tetragonal Li2CaGeO4 (I-42m, tetragonal) | r2SCAN, of the electrons alone, at long wavelengths | Δn 0.011 | refractive index n 1.769
triclinic C11H11BF2O3S (P-1, triclinic) | r2SCAN+rVV10 shifted to the HSE06 gap | calculated absorption edge offset above Eg 0.10 eV | photon energy at which the direct absorption coefficient reaches 10 μm⁻¹ 3.11 eV | linear absorption coefficient (direct transitions, 589 nm) 0.00 per μm | ideal PCE at 0.5 μm absorber thickness (direct transitions only) 3.2 %
monoclinic NbOI3 (C2, monoclinic), evaluated at temperature T = 300 K | r2SCAN+rVV10 | third-order force as a percentage of the second-order force for classical thermal displacements 18 | four-phonon percentage of the total scattering rate of heat-carrying phonons 16 | coherences' conductivity κC as a percentage of total lattice thermal conductivity 3
tetragonal HfTi2Pd2 (I4/mmm, tetragonal) | r2SCAN | mean Hf Bader volume 15.0 Å3 | mean Pd Bader volume 21.2 Å3
orthorhombic C20H10N4O4 (Cmce, orthorhombic) | r2SCAN+rVV10 | electron effective mass for density of states calculations 3.7 m_0 | Nc at 300 K 1.8e+20 cm⁻³ | energy separation to the next conduction band 0.14 eV | valence-band hole effective mass 13 m_0 | density-of-states mass md* for holes 9.0 m_0 | effective valence band density of states (300 K) 6.8e+20 cm⁻³
tetragonal Ag2AlGaS4 (I-4, tetragonal), (1+1) SL | SCAN | hole effective mass (harmonic mean over directions) 0.756 m_0
tetragonal W4Co (I4/m, tetragonal) | optPBE-vdW | net magnetization 0.3 μB per atom
hexagonal Sm3BeCrS7 (P63, hexagonal) | HSE06 (remark: 4f levels left out) | calculated bandgap 2.1 eV
tetragonal Pt2AsO6 (P42/mnm, tetragonal) | r2SCAN | absorption cross section per unit volume of a small sphere in water from 400 to 700 nm 16 μm²/μm³ | absorption cross section per unit volume of a small sphere in water from 700 to 1350 nm 9.4 μm²/μm³
rhombohedral Zn2Ga2O5 (R3m, rhombohedral) | MACE-MPA-0+D3(BJ) (machine-learned potential) | bulk modulus B 164 GPa
α-Ti, under uniaxial strain of +1% in the [0001] direction | spline MEAM (force field) | volume per atom 17 Å3/atom; vs experiment: unstrained Ti (P63/mmc): volume 17.66 Å³/atom (diffraction)
B19 NbPt | r2SCAN | r.m.s. amplitude of vibration of niobium parallel to the a axis at 298 K 0.060 Å | root-mean-square displacement of niobium atoms along b at 298 K 0.064 Å | rms thermal displacement of Nb atoms parallel to c at 298 K 0.059 Å | r.m.s. amplitude of vibration of platinum parallel to the a axis at 298 K 0.060 Å | root-mean-square displacement of platinum atoms along b at 298 K 0.055 Å | rms thermal displacement of Pt atoms parallel to c at 298 K 0.060 Å
LaMg2(111) (Fd-3m)/MoTe2(0001) (P63/mmc) Schottky contact | r2SCAN+rVV10 with HSE06 band edges (remark: this method failed a lab check: a barrier's change between two metals on one substrate) | n-type barrier height 0.29 eV | p-type barrier height 0.92 eV
orthorhombic NiPd3O4 (Cmmm, orthorhombic) | r2SCAN+U | maximum on-site magnetic moment 1.60 μB | magnetization 0.00 T | magnitude of the spin polarisation of the Fermi-level density of states 0.00 % | energy of the lowest non-ferromagnetic order relative to the ferromagnetic state -14 meV per magnetic atom
double perovskite LiLa2ReO6 | r2SCAN | volume per atom 13 Å3/atom
bixbyite In2O3 (Ia-3, cubic), substitutional Si on the In site next to substitutional Ga on the In site (Si_{In}–Ga_{In}) | HSE06 | E_bind for (Ga_{In}-Si_{In})^{2+} formed from Ga_{In}^{+} + Si_{In}^{+} (energy released on pairing) 0.57 eV | E_bind for (Ga_{In}-Si_{In})^{+} formed from Ga_{In}^{0} + Si_{In}^{+} (energy released on pairing) 0.16 eV
CaHCl(001) (P4/nmm) covered by PtF4(010) (Fdd2) | r2SCAN+rVV10 | shortest nearest-neighbor distance across the interface 2.15 Å
triclinic C5H5N2NaO4 (P-1, triclinic) | r2SCAN+rVV10 | elastic shear modulus 8.4 GPa | modulus of elasticity in tension 22.4 GPa | ν 0.33 | density 1.72 g/cm³ | B 19.9 GPa | elastic anisotropy index Aᵁ 8.6
FeCoB (Pmma) | r2SCAN | C44 206 GPa | C55 144 GPa | C66 192 GPa
trigonal SrMnSbO6 (P312, trigonal) | r2SCAN+U | elastic shear modulus 32.2 GPa | modulus of elasticity in tension 87.4 GPa | ν 0.36 | density 4.86 g/cm³ | B 93.9 GPa | elastic anisotropy index Aᵁ 2.1
tetragonal Sr5Cu2In (I4/mcm, tetragonal) | r2SCAN | formation energy -0.2 eV atom⁻¹
tetragonal MgHgZn2Se4 (I-42m, tetragonal), vacancy on the Hg sublattice (V_{Hg}), under the most favorable growth conditions for the defect | r2SCAN+rVV10 with HSE06 band edges (remark: further charges may be stable) | defect formation enthalpy with the Fermi energy at midgap 1.54 eV
monoclinic Sr2NiAs2 (C2/m, monoclinic) | r2SCAN | plasma frequency 2.30 eV | √⟨v_F²⟩ 3.11 ×10⁵ m/s | interconnect figure of merit ρλ 32.4 ×10⁻¹⁶ Ω m² | plasma frequency along the direction where it is lowest 0.93 eV | ħω_p (max) 3.48 eV | ρ0λ along the best axis 16.6 ×10⁻¹⁶ Ω m²
orthorhombic Pt3Ni5 (Cmmm, orthorhombic), neutral O interstitial (O_{i}), periodic cell with 32 atoms | r2SCAN (remark: doubtful) | total spin moment ms of the cell 22.41 μB
rhombohedral Zn2Ni(BF4)2F6 (R-3, rhombohedral) | r2SCAN+rVV10 | elastic shear modulus 23 GPa | modulus of elasticity in tension 56 GPa
Cs2LiTiF6 (C2/m) | r2SCAN+U | E_VBM − E_VBM(opposite spin) 4.56 eV | opposite-spin conduction band edge above the CBM 0.64 eV
orthorhombic BaGd2ZnO5 (Pnma, orthorhombic) | r2SCAN+rVV10 | formation energy -3.2 eV atom⁻¹
C2H6O2 (P212121), H vacancy, site 4a at 0.12 0.12 0.32, in equilibrium with the phases into which the crystal would decompose | r2SCAN+rVV10 with HSE06 band edges | defect formation enthalpy with the Fermi energy at midgap 1.57 eV
orthorhombic Zn3H2I4 (Fdd2, orthorhombic) | HSE06 | net magnetization 0.0 μB per atom
orthorhombic MoRh2 (Pnma, orthorhombic) | r2SCAN | average interband ε₂ between 800 and 2500 nm 66
Cs2Ni3S4 (Fmmm), at 300 K | r2SCAN | median group speed of heat-carrying modes in the direction of poorest heat conduction 0.75 km/s | median relaxation time τ of the heat carriers in the most thermally resistive direction 8.4 ps
cubic double perovskite Sr2CrReO6 | r2SCAN+U | C11 332 GPa | C12 115 GPa | C44 93.2 GPa